Formula; Symmetry; Case; Functional; Remark; Result; measured
orthorhombic Zr3TiTa2Ge4; Amm2, #38; -; HISS+SOC; -; average DOS within approximately ±0.2 eV of the Fermi level 0.313 states/eV per atom; -
tetragonal Y2AuSb4; P-4m2, #115; -; r²SCAN+rVV10; -; absorptive part ε_2 of the interband dielectric function averaged from 800 to 2500 nm 23; -
Y5Si3; P63/mcm; -; r2SCAN meta-GGA; -; "mean on-site force constant Φ_ii of Y 100 N/m; mean on-site force constant Φ_ii of Si 95 N/m"; -
L12 Ni3Sn; Pm-3m, #221; -; DFT (PBEsol); -; cell volume per atom 12 Å³ per atom; volume 13.03 Å³/atom (diffraction)
trigonal PbMn2Cl6; P-31m, #162; -; r²SCAN+rVV10; doubtful: it includes the strain energy of another functional's geometry; formation energy from the elements -1.6 eV/atom; -
monoclinic K3BP2; C2/c, #15; neutral missing boron atom (v_B), 24-atom cell, chemical potentials of the pure elements; MACE-MPA-0 (machine-learned potential); -; E_form 0.8 eV; -
MgLa3Y2; P4/mmm; -0.75% uniaxial strain along [110]; DFT (PBEsol); -; cell volume per atom 32 Å³ per atom; -
Ag14AuZn; Amm2; -; r2SCAN meta-GGA; -; "mean Bader effective charge Q_B of Ag 0.00 e; mean Bader effective charge Q_B of Au -0.44 e; mean Bader effective charge Q_B of Zn 0.38 e"; -
monoclinic LaAsSe; P2_1/m, #11; -; r²SCAN+rVV10; -; "rigidity modulus 43.6 GPa; Young's modulus E 109 GPa; Poisson's coefficient ν 0.25; volumetric mass density 6.36 g/cm3; B 71.4 GPa; universal anisotropic index 0.32"; -
hexagonal palladium silicide (Pd2Si); P-62m, #189; -; r2SCAN meta-GGA; -; formation energy from the elements -0.7 eV/atom; formation enthalpy -240.2 kJ/mol
monoclinic Cs8Ni3O8; C2/m, #12; -; r²SCAN+U+rVV10; -; largest spin magnetic moment in an atom-centered sphere 1.70 Bohr magnetons; -
tetragonal Y2Pd4InGe3; P-4m2, #115; -; r2SCAN meta-GGA; -; "per-atom electron population of the occupied Y(4d) states 1.9; barycentre of the filled part of the Y 4d band referenced to the Fermi energy -2.37 eV; per-atom electron population of the occupied Pd(4d) states 9.3; barycentre of the filled part of the Pd 4d band referenced to the Fermi energy -3.65 eV; per-atom electron population of the occupied In(5s) states 1.1; barycentre of the filled part of the In 5s band referenced to the Fermi energy -6.18 eV"; -